Task: estimate the PBEsol result for gallium nitride (GaN).
Answer: minimum optical phonon frequency ω_min at the Γ point (imaginary modes negative) 137.9 cm^-1, mean phonon thermal conductivity κph at a temperature of 300 K 216.0 W m⁻¹ K⁻¹, phonon thermal conductivity perpendicular to the c-axis at 300 K 216.5 W m⁻¹ K⁻¹, lattice thermal conductivity κL along c at 300 K 214.8 W m⁻¹ K⁻¹ and κl,avg (300 K, no isotope scattering) 290.1 W m⁻¹ K⁻¹
In the lab, it shows a thermal conductivity of 2 W/(cm K) (approximate), a thermal conductivity of 2 W/(cm K) (single crystal, 1e+18 carriers per cm³, in the basal plane, 298 K, n-type, laser flash) and a thermal conductivity of 200 W/(m K) (along c).

Task: estimate the PBEsol result for TiCoBi (F-43m).
Answer: minimum optical phonon frequency ω_min at the Γ point (imaginary modes negative) 206.9 cm^-1, ⟨ε∞⟩ 22.16, mean phonon thermal conductivity κph at a temperature of 300 K 24.54 W m⁻¹ K⁻¹, κl,avg (300 K, no isotope scattering) 25.09 W m⁻¹ K⁻¹, isotropically averaged refractive index n(λ → ∞) 4.708 and double refraction (ne − no) 0.000

Q: What does rSCAN give for zinc selenide (ZnSe) (+2% biaxial strain in the (111) plane)?
A: The minimum optical phonon frequency ω_min at the Γ point (imaginary modes negative) is 194.4 cm^-1.

Task: estimate the PBEsol result for Ca2PI (R-3m) (-0.8% biaxial strain in the (11-20) plane).
Answer: minimum optical phonon frequency ω_min at the Γ point (imaginary modes negative) 72.65 cm^-1, mean phonon thermal conductivity κph at a temperature of 300 K 2.649 W m⁻¹ K⁻¹, phonon thermal conductivity perpendicular to the c-axis at 300 K 3.048 W m⁻¹ K⁻¹, lattice thermal conductivity κL along c at 300 K 1.851 W m⁻¹ K⁻¹ and κl,avg (300 K, no isotope scattering) 2.659 W m⁻¹ K⁻¹

Q: What does PBEsol give for zinc-blende ZnO (+1.5% biaxial strain in the (001) plane)?
A: The minimum optical phonon frequency ω_min at the Γ point (imaginary modes negative) is 366.9 cm^-1, the mean phonon thermal conductivity κph at a temperature of 300 K is 51.87 W m⁻¹ K⁻¹, the phonon thermal conductivity perpendicular to the c-axis at 300 K is 51.48 W m⁻¹ K⁻¹ and the κl,avg (300 K, no isotope scattering) is 57.84 W m⁻¹ K⁻¹.
In experiments on unstrained ZnO (P63mc), the thermal conductivity is 60 W/(m K) (ceramic, 298 K, 0.5% porosity). In experiments on unstrained ZnO (wurtzite, P63mc), the thermal conductivity is 60 W/(m K) (in the basal plane).

Task: estimate the PBEsol result for antifluorite rubidium telluride.
Answer: minimum optical phonon frequency ω_min at the Γ point (imaginary modes negative) 71.90 cm^-1

Task: estimate the PBEsol result for Ba2InSbO6 (Fm-3m).
Answer: minimum optical phonon frequency ω_min at the Γ point (imaginary modes negative) -67.99 cm^-1

Task: estimate the LDA result for Sn3Si5 (P-4m2).
Answer: minimum optical phonon frequency ω_min at the Γ point (imaginary modes negative) 60.48 cm^-1

Task: estimate the GFN1-xTB (tight binding) result for rutile titanium dioxide (+1.5% biaxial strain in the (001) plane).
Answer: minimum optical phonon frequency ω_min at the Γ point (imaginary modes negative) -172.5 cm^-1

Task: estimate the AM05 result for WRu2Al (Fm-3m).
Answer: minimum optical phonon frequency ω_min at the Γ point (imaginary modes negative) 152.0 cm^-1

Task: estimate the PBEsol result for Lu (P63/mmc) (-2% uniaxial strain along [0001]).
Answer: minimum optical phonon frequency ω_min at the Γ point (imaginary modes negative) 76.40 cm^-1, 300 K lattice-scattering resistivity in the basal plane 49.96 micro-ohm cm, phonon-limited electrical resistivity ρc at 300 K 21.50 micro-ohm cm, electron-phonon mass enhancement parameter λ 0.553 and electronic MFP λe (T = 300 K) 2.929 nm
As measured, unstrained Lu (P63/mmc) has a resistivity of 76.6 μΩ cm (in the basal plane, 295 K, handbook value), a resistivity of 34.7 μΩ cm (along c, 295 K, handbook value) and an electron–phonon coupling constant of 0.31.

Q: What does PBEsol give for cubic cadmium fluoride?
A: The minimum optical phonon frequency ω_min at the Γ point (imaginary modes negative) is 218.0 cm^-1, the mean phonon thermal conductivity κph at a temperature of 300 K is 3.783 W m⁻¹ K⁻¹ and the κl,avg (300 K, no isotope scattering) is 3.792 W m⁻¹ K⁻¹.
In experiments on CdF2 (Fm-3m), the thermal conductivity is 4.3 W/(m K) (300 K).

Task: estimate the PBEsol result for TaVC2 (P-3m1).
Answer: minimum optical phonon frequency ω_min at the Γ point (imaginary modes negative) 118.0 cm^-1, 300 K lattice-scattering resistivity in the basal plane 38.79 micro-ohm cm, phonon-limited electrical resistivity ρc at 300 K 21.92 micro-ohm cm, electron-phonon mass enhancement parameter λ 0.558 and electronic MFP λe (T = 300 K) 3.463 nm

Task: estimate the PBEsol result for 3C-silicon carbide (F-43m) (-1% uniaxial strain along [001]).
Answer: minimum optical phonon frequency ω_min at the Γ point (imaginary modes negative) 790.4 cm^-1

Q: What does PET-OMat-S (machine-learned potential) give for ditungsten nitride (W2N) (I41/amd)?
A: The minimum optical phonon frequency ω_min at the Γ point (imaginary modes negative) is 100.7 cm^-1.

Task: estimate the PET-OMat-S (machine-learned potential) result for Zr2MoC (P63/mmc).
Answer: minimum optical phonon frequency ω_min at the Γ point (imaginary modes negative) -32.14 cm^-1